Calculations on orthorhombic CaHfO3 (space group Pnma) with r²SCAN yield a highest mode slope of 4.6 cm-1/GPa, a highest mode Gruneisen parameter of 0.99, a least Gruneisen parameter of modes from 50 cm-1 of 0.32 and a bulk modulus of 170 GPa.
With r²SCAN, we obtain for NaErSe2 (space group R-3m) a highest mode slope of 4.2 cm-1/GPa, a highest mode Gruneisen parameter of 0.93, a least Gruneisen parameter of modes from 50 cm-1 of 0.88 and a bulk modulus of 43 GPa.
Calculations on kappa-Zr9Mo4Co with r²SCAN yield a highest mode slope of 3.2 cm-1/GPa, a highest mode Gruneisen parameter of 1.76, a least Gruneisen parameter of modes from 50 cm-1 of -0.4 and a bulk modulus of 135 GPa.
Calculations on NaLa2TaO6 (space group P21/c) with r²SCAN yield a highest mode slope of 4.5 cm-1/GPa, a highest mode Gruneisen parameter of 0.66, a least Gruneisen parameter of modes from 50 cm-1 of 0.39 and a bulk modulus of 108 GPa.
With r²SCAN, we obtain for AgCu2PSe4 (space group I-42m) a highest mode slope of 6.8 cm-1/GPa, a highest mode Gruneisen parameter of 1.22, a least Gruneisen parameter of modes from 50 cm-1 of 0.2 and a bulk modulus of 65 GPa.
With r²SCAN, we obtain for BaLa2PdO5 (space group P4/mbm) a highest mode slope of 6.1 cm-1/GPa, a highest mode Gruneisen parameter of 1.13, a least Gruneisen parameter of modes from 50 cm-1 of 0.43 and a bulk modulus of 123 GPa.
With r²SCAN, we obtain for GaAl2N3 (space group Cm) a highest mode slope of 4.2 cm-1/GPa, a highest mode Gruneisen parameter of 1.10, a least Gruneisen parameter of modes from 50 cm-1 of -0.1 and a bulk modulus of 207 GPa.
With r2SCAN+rVV10, we obtain for Ba3FeS5 (space group Pnma) a highest mode slope of 7.3 cm-1/GPa, a highest mode Gruneisen parameter of 0.82, a least Gruneisen parameter of modes from 50 cm-1 of 0.68 and a bulk modulus of 46 GPa.
Calculations on Cd3O2S (space group Cc) with r²SCAN yield a highest mode slope of 8.2 cm-1/GPa, a highest mode Gruneisen parameter of 1.61, a least Gruneisen parameter of modes from 50 cm-1 of -2.3 and a bulk modulus of 88 GPa.
Calculations on Cu2Cr3GeS8 (space group R-3m) with r²SCAN yield a highest mode slope of 6.2 cm-1/GPa, a highest mode Gruneisen parameter of 1.56, a least Gruneisen parameter of modes from 50 cm-1 of 0.1 and a bulk modulus of 96 GPa.
Calculations on ZrMn2 (space group P6_3/mmc) with r²SCAN yield a highest mode slope of 4.7 cm-1/GPa, a highest mode Gruneisen parameter of 1.29, a least Gruneisen parameter of modes from 50 cm-1 of 0.7 and a bulk modulus of 84 GPa. As measured, it has a bulk modulus of 150 GPa (powder, high-pressure X-ray diffraction).
With r²SCAN, we obtain for Co3Sn4 (space group C2/m) (remark: In frozen waves, with the same functional and other k-points, the mode nearest to the one at 65 cm⁻¹ lies at 87, so that frequency is doubtful) a highest mode slope of 3.6 cm-1/GPa, a highest mode Gruneisen parameter of 1.35 and a bulk modulus of 97 GPa.
Calculations on Ca2Pd2In (space group C2/c) with r²SCAN yield a highest mode slope of 5.7 cm-1/GPa, a highest mode Gruneisen parameter of 1.81, a least Gruneisen parameter of modes from 50 cm-1 of 0.7 and a bulk modulus of 63 GPa.
Calculations on Sc3GeS2 (space group Immm) with r²SCAN yield a highest mode slope of 6.8 cm-1/GPa, a highest mode Gruneisen parameter of 2.16, a least Gruneisen parameter of modes from 50 cm-1 of 0.3 and a bulk modulus of 94 GPa.
With r²SCAN, we obtain for cubic Laves phase ScCo2 a highest mode slope of 5.0 cm-1/GPa, a highest mode Gruneisen parameter of 2.20, a least Gruneisen parameter of modes from 50 cm-1 of 0.39 and a bulk modulus of 140 GPa.
Calculations on La3FeInS7 (space group P6_3) with r²SCAN yield a highest mode slope of 6.8 cm-1/GPa, a highest mode Gruneisen parameter of 1.05, a least Gruneisen parameter of modes from 50 cm-1 of -0.2 and a bulk modulus of 55 GPa.